AlB2-type TiB2 (space group P6/mmm), +1% biaxial strain in the (0001) plane by PBEsol -> lowest zone-centre optic mode frequency (negative when imaginary) 517.7 cm-1, phonon resistivity ρ_ph perpendicular to c at T = 300 K 6.545 μΩ·cm, ρ_c (phonon-limited, 300 K) 7.845 μΩ·cm, total EPC strength λ 0.105, electron mean free path (EMFP) at 300 K 41.32 nm; vs lab value: unstrained TiB2 (P6/mmm): resistivity 6.6 μΩ cm (single crystal, 298 K), resistivity 6.5 μΩ cm (single crystal, along c, 293 K)
ordered LiZnAs₀.₅P₀.₅ (space group P-4m2, no. 115), (2+2) SL by PET-MAD-S 1.6+D3(BJ) (machine-learned potential) -> κ_l,avg (300 K) 7.165 W m⁻¹ K⁻¹, phonon thermal conductivity κ_ph in the plane normal to c at 300 K 7.563 W m⁻¹ K⁻¹, c-axis component of the lattice thermal conductivity tensor at 300 K 6.371 W m⁻¹ K⁻¹, κ_l,avg (300 K, no isotope scattering) 7.298 W m⁻¹ K⁻¹
V3HfCN3 (space group P4mm) by r2SCAN -> calculated band-gap energy 0.00 eV
AlAuO₃ (space group C2/m, no. 12) by r2SCAN+rVV10 -> B_0 74 GPa
InTlTeSe (space group Fmmm, no. 69) by HSE06 -> calculated minimum direct band gap 1.03 eV
LiOsO3 (space group R-3c) by r2SCAN -> maximum altermagnetic splitting ΔE_max 0.28 eV, average AM spin splitting 0.058 eV, energy of the lowest non-altermagnetic order relative to the lowest altermagnetic order 115.8 meV per magnetic atom
Zr₃YB₈ (space group P6/mmm, no. 191) by PBEsol -> elastic tensor component C33 419.4 GPa, elastic tensor component C44 244.9 GPa, highest Γ-point phonon frequency of the simulation cell 786.0 cm-1, ΔH_mix relative to YB₂ (P6/mmm) and ZrB₂ (P6/mmm) 7.488 meV per atom, Poisson's ratio from the Hill-averaged bulk and shear moduli 0.131, polycrystalline P-wave velocity 9.445 km s⁻¹
Pt₂Si₃ (space group P6₃/mmc, no. 194), uniaxial [1-100] strain of +2%, laterally clamped by PBE -> density of states within about 0.2 eV of the Fermi energy 0.316 states/eV per atom, E_strain 4.002 meV per atom, axial stress under uniaxial loading (tensile positive) 3.917 GPa
CoWP (space group Pnma, no. 62) by r2SCAN, from the optical spectrum -> ħω_p (Drude) 2.66 eV
GeSc₂Se₂Te₂, two-dimensional structure, 2L, θ = 180°, Se atop Te by LDA -> interlayer binding energy E_b of the two sheets 0.126 J m-2
In₄P₃Bi (space group I-42m, no. 121) by PBEsol -> ΔH_f -0.09 eV per atom
RuAl2Co (space group Fm-3m), (110) surface, 4.1 Å film by PBE (remark: doubtful: it includes the strain energy of another functional's geometry) -> γ_surf 2.34 J m-2
TaCsF₆ (space group P6₃mc, no. 186) by PBE -> density 2.32 g/cm^3, energy relative to competing phases 34 meV per atom, cohesive energy of the solid 5.24 eV per atom
AlMnB (space group Cmcm, no. 63) by PBE -> maximum local moment m_max 1.34 μ_B, μ_0M_s 0.00 T, modulus of the electron spin polarization P(E_F) 0.0 %, energy change from FM to the most stable non-FM ordering -13 meV per magnetic atom
rock-salt ZrN (space group Fm-3m, no. 225), at p = 4 GPa by PBEsol -> a 4.531 Å, density 7.516 g/cm^3, average nearest-neighbor distance ⟨d_NN⟩ 2.265 Å, smallest first-neighbour distance of nitrogen 2.265 Å, longest N bond length in the first coordination shell 2.265 Å, ΔV/V -1.431 %; vs lab value: ZrN (Fm-3m) at ambient pressure: a = 4.578 Å (diffraction), density 7.32 g/cm³ (theoretical density)
ordered Rb₀.₅Na₀.₅Au (space group I4/mcm, no. 140) by r2SCAN+rVV10 -> average volume per atom 27.8 Å3/atom